DFT results

vdW-DF-C09 run on orthorhombic CsK2Cl3 [Immm] (remark: doubtful: it includes the strain energy of another functional's geometry) finished: energy of formation = -2.32 eV per atom
r²SCAN+rVV10 run on rhombohedral Y8GeSb4Se3 [R-3m] finished: reflectance (450 nm) = 34 %, reflectance (550 nm) = 34 %, reflectance (633 nm) = 34 %, reflectance (650 nm) = 34 %
r²SCAN run on monoclinic Tl2Cu2PaS4 [C2/m] finished: site moments (Pa) = 0.71 μB
RPBE run on thenardite-type Ag2SO4 finished: volume = 18.5 Å³ per atom [measured: volume = 13.40 Å³/atom (diffraction)]
AM05 run on beta-Ge3N4 [P63/m], biaxially strained by -3% in the (10-10) plane finished: theoretical smallest direct gap = 2.442 eV
r²SCAN run on monoclinic Co5Pt2 [C2/m] finished: elastic constant (C11) = 319 GPa, elastic constant (C12) = 199 GPa, elastic constant (C13) = 141 GPa, elastic constant (C22) = 260 GPa, elastic constant (C23) = 182 GPa, elastic constant (C33) = 343 GPa
r²SCAN run on Y3PdZn3Ge2 [P-62m] finished: field gradient Vzz (Y) = -2.21 ×10²¹ V/m², field gradient's asymmetry (Y) = 0.59, field gradient Vzz (Pd) = 1.69 ×10²¹ V/m², field gradient's asymmetry (Pd) = 0.00, quadrupole coupling size (Pd) = 27.0 MHz, highest NQR line (Pd) = 8.11 MHz
rev-vdW-DF2 run on orthorhombic LaIrZn [Pnma], La_Ir^{0}, 24-atom host supercell, chemical potentials taken from the elemental phases (remark: doubtful: it includes the strain energy of another functional's geometry) finished: defect formation energy = 3.03 eV
GGA-PBEsol run on monoclinic AlGa3TiO8 [Cm] (remark: doubtful) finished: mean electron mass = 1.22 electron masses
r²SCAN with HSE06 band edges run on orthorhombic perovskite CaZrS3, Ni_Zr, growth conditions most conducive to defect formation (remark: further charges may be stable) finished: formation energy with Fermi level at valence band top (charge 0) = 2.52 eV, formation energy with Fermi level at valence band top (charge -1) = 2.97 eV, formation energy with Fermi level at valence band top (charge -2) = 3.53 eV, formation energy with Fermi level at valence band top (charge -3) = 5.79 eV, formation energy with Fermi level at valence band top (charge -4) = 8.27 eV
r²SCAN run on orthorhombic Sc2ZrAs3 [Pnma] finished: electrons per atom (filled shells, Sc 3d) = 1.8, band centre from the Fermi level (filled shells, Sc 3d) = -3.01 eV, electrons per atom (filled shells, Zr 4d) = 3.0, electrons per atom (filled shells, As 4s) = 1.6, band centre from the Fermi level (filled shells, As 4s) = -11.44 eV, electrons per atom (filled shells, As 4p) = 4.0
N12 run on cubic Ba2ScSbO6 [Fm-3m], biaxially strained by +1.5% in the (001) plane finished: static permittivity = 25.3 [measured: unstrained Ba2ScSbO6 (tetragonal): static permittivity = 24.3 (at 1 MHz)]
r²SCAN+rVV10 run on BaCu3Te3 [P63/m] finished: mean Bader charge (Ba) = 1.32 e, mean Bader charge (Cu) = 0.15 e, mean Bader charge (Te) = -0.59 e
r²SCAN run on monoclinic Ca3SeO6 [P21/c] finished: field gradient Vzz (Se) = 0.44 ×10²¹ V/m², field gradient's asymmetry (Se) = 0.92
r²SCAN+U run on maricite-type NaCoPO4 finished: mean spins with what they induce (Co) = 3 μB
r²SCAN run on tetragonal SrPtN [P4/mmm] finished: colour CIELAB (L*) = 74, colour CIELAB (a*) = -1, colour CIELAB (b*) = -1, colour CIELAB (C*) = 2
r²SCAN+rVV10 run on rhombohedral Sr2LuIn3O8 [R-3m] finished: energy of formation = -2.57 eV per atom
GGA-PBEsol run on rhombohedral SrY2Al9 [R-3m] finished: density of states within about 0.4 eV of the Fermi level = 0.464 states/eV per atom, shear modulus (Hill average) = 40.38 GPa, Young's modulus (Hill average) = 102.3 GPa, elastic constant C11 = 132.8 GPa, elastic constant C12 = 37.56 GPa, elastic constant C13 = 43.17 GPa
r²SCAN+U run on trigonal Ba3MnNb2O9 [P-3m1] finished: electron density of states mass = 1.6 m_e, effective density of conduction states at 300 K = 5.1e+19 per cm³, distance to the next conduction band of its spin = 0.09 eV, hole mass = 1.6 m_e, hole density of states mass = 4.6 m_e, effective density of valence states at 300 K = 2.5e+20 per cm³
r²SCAN run on monoclinic Pd7Al13 [Pm] finished: density = 5.65 g/cm³, energy above competing phases = 13 meV/atom, cohesive energy = 4.47 eV/atom, states at Fermi level = 0.19 per eV per atom
r²SCAN run on tetragonal LaMg2AuGa [I4mm] finished: bulk modulus = 65 GPa
r²SCAN run on orthorhombic MgIr3B4 [Cmcm] finished: energy of formation = -0.33 eV per atom
PET-MAD-S 1.6 (machine-learned potential) run on tetragonal Ti3Pt4 [I4/mmm], +1.6% strain along the [100] axis, no transverse cell relaxation finished: lowest optical phonon at the zone centre (negative if imaginary) = 54.54 cm⁻¹
r²SCAN run on monoclinic ZnInGa2 [P21/m] finished: plasma frequency = 8.29 eV, rms Fermi velocity = 12.3 ×10⁵ m/s, resistivity times mean free path = 9.33 ×10⁻¹⁶ Ω m², lowest plasma frequency = 7.92 eV, highest plasma frequency = 8.49 eV, resistivity times mean free path along best axis = 8.83 ×10⁻¹⁶ Ω m²